[MACE-MPA-0 (machine-learned potential)] BaFeLaMg2 in P4/mmm, tetragonal, +1% (001) biaxial strain: E_strain = 1.153 meV atom⁻¹, mean biaxial stress (tension positive) = 0.622 GPa
[SevenNet-0 (machine-learned potential)] Ti2WMoCo8 in P3m1, +5.4% shear strain between [0001] and [1-100]: E_strain = 2.288 meV atom⁻¹, tangential stress = 1.216 GPa
[revPBE] sodalite-type Al6Ca4O16W in I-43m, cubic: V/N = 16.0 Å3/atom [measured: volume = 14.85 Å³/atom (diffraction)]
[PET-OMat-S (machine-learned potential)] Ca2Mg2Au4AlGa in C222: lowest zone-centre optic mode frequency (negative when imaginary) = 39.26 1/cm
[r²SCAN+rVV10] InS2Sn in P-1, triclinic: 3p orbital population per S atom (occupied states) = 4.6, occupied S 3p band centre relative to the VBM = -3.17 eV
[r2SCAN] Bi2GeO5 in Cm: elastic tensor component C11 = 91.6 GPa, elastic tensor component C12 = 48.9 GPa, elastic tensor component C13 = 39.0 GPa, elastic tensor component C22 = 110 GPa, elastic tensor component C23 = 35.8 GPa, elastic tensor component C33 = 57.8 GPa
[r²SCAN+rVV10] ordered Hg0.25Cd0.75Se in Pmn21, orthorhombic: E_hull = 11 meV atom⁻¹, cohesive energy Ec = 2.54 eV atom⁻¹, crystal density = 6.20 g/cm^3, DFT+SOC formation energy = -0.599 eV atom⁻¹
[r2SCAN] CaMgPtSn in Cmc21, orthorhombic: Mg quadrupolar coupling magnitude = 6.44 MHz, maximum magnesium nuclear quadrupole resonance (NQR) frequency = 1.93 MHz, electric field gradient Vzz at Sn = -5.10 ×10²¹ V/m², asymmetry parameter η of the Sn EFG tensor = 0.81
[r2SCAN] RuSi2TiY in I-4m2, tetragonal, (001) slab, top layer half a layer of Y, then Si: work function φ = 2.61 eV
[PBEsol] BaZnOS in P63mc: lowest zone-centre optic mode frequency (negative when imaginary) = 50.06 1/cm, average high-frequency dielectric constant = 5.148, long-wavelength refractive index n∞ averaged over polarisation directions = 2.269, extraordinary minus ordinary refractive index = -0.243
[r²SCAN + SOC] Ag3Al2InSe6 in I-4, tetragonal, hole-type charge carriers (remark: The undoped crystal's own electrons and holes change the coefficient by 10 μV/K or more up to 10¹⁸ per cm³ at 900 K, and the second set's often at heavier doping and lower temperature too. Those values hang on the gap, and on giving electrons and holes the same relaxation time. r2SCAN usually makes a gap too narrow. HSE06 gives these bands a gap of 1.75 eV): Seebeck coefficient S at T = 600 K and doping concentration 1e+18 cm⁻³ = 679 uV/K, Seebeck coefficient S at T = 600 K and doping concentration 1e+19 cm⁻³ = 482 uV/K, Seebeck coefficient S at T = 600 K and doping concentration 1e+20 cm⁻³ = 291 uV/K, Seebeck coefficient S at T = 600 K and doping concentration 1e+21 cm⁻³ = 128 uV/K
[r2SCAN] Ba2Ga5Ru2 in P4/mmm, tetragonal: DOS at EF = 0.25 per eV per atom
[r²SCAN+rVV10] In2Te in P-3m1, trigonal: rigidity modulus = 18 GPa, elastic modulus = 44 GPa
[r2SCAN] IrPTe in Pca21, orthorhombic: theoretical widest band gap in the vicinity of the Fermi level = 0.934 eV, theoretical energy of the lowest unoccupied state relative to the highest occupied state = 0.934 eV
[r2SCAN] H9RaRe in P63/mmc, hexagonal: E_hull = 0.0 meV atom⁻¹, cohesive energy Ec = 3.06 eV atom⁻¹, crystal density = 5.77 g/cm^3, DFT+SOC formation energy = -0.325 eV atom⁻¹
[r²SCAN+rVV10] Pnma PtSi(011) on P-3m1 La2O3(01-11) (remark: this method failed a lab check: work of separation): W_sep = 1.76 J m⁻²
[r2SCAN] As4BeSn2Zn in I-4, tetragonal, at 600 kelvin: cutoff frequency for 50% of the phonon heat transport in 100 nm grains = 58 1/cm, cutoff frequency for 90% of the phonon heat transport in 100 nm grains = 114 1/cm
[HSE06] AlAsO4 (aluminum orthoarsenate) in Cmmm, orthorhombic: theoretical smallest direct gap = 3.58 eV
[r2SCAN] CN4Th2 in P-3m1, trigonal: crystal density = 7.70 g/cm^3, energy relative to competing phases = -162 meV atom⁻¹, cohesive energy Ec = 6.99 eV atom⁻¹
[r²SCAN+D3(BJ)-ATM] Mg2SiO4 in P-3m1, +2% biaxial strain in the (0001) plane: E_strain = 6.162 meV atom⁻¹, mean biaxial stress (tension positive) = 4.597 GPa
[AM05] AlCo3Zr2 in R-3m, rhombohedral: V/N = 13.9 Å3/atom
[r²SCAN+rVV10 shifted to the HSE06 gap] Cl3ErNY in C2/m, monoclinic (remark: 4f levels left out): direct absorption edge (α = 1 μm⁻¹) = 3.93 eV, theoretical absorption edge offset above Eg = 0.79 eV, direct absorption edge (α = 10 μm⁻¹) = 4.68 eV, α_direct at λ = 589 nm = 0.00 per μm, ideal solar cell efficiency for a 0.5 μm thick absorber with direct absorption only = 0.1 %
[r2SCAN] Al3Mg2S8V in R-3m, rhombohedral: electric field gradient Vzz at Mg = 0.121 ×10²¹ V/m², asymmetry parameter η of the Mg EFG tensor = 0.43, Mg quadrupolar coupling magnitude = 0.584 MHz, maximum magnesium nuclear quadrupole resonance (NQR) frequency = 0.170 MHz, electric field gradient Vzz at Al = -0.40 ×10²¹ V/m², asymmetry parameter η of the Al EFG tensor = 0.66
[r2SCAN] O12TeY6 in R-3, rhombohedral: highest LO frequency of the IR-active modes = 693 1/cm